Mn$_{2}$CoIn (F$\bar{4}$3m), biaxially strained by +3.6% in the (001) plane by rSCAN (remark: doubtful) => net spin moment 0.44 μB/atom; vs lab value: unstrained Mn2CoIn (F-43m): saturation moment per atom 0.475 μB (polycrystal, 5 K, SQUID)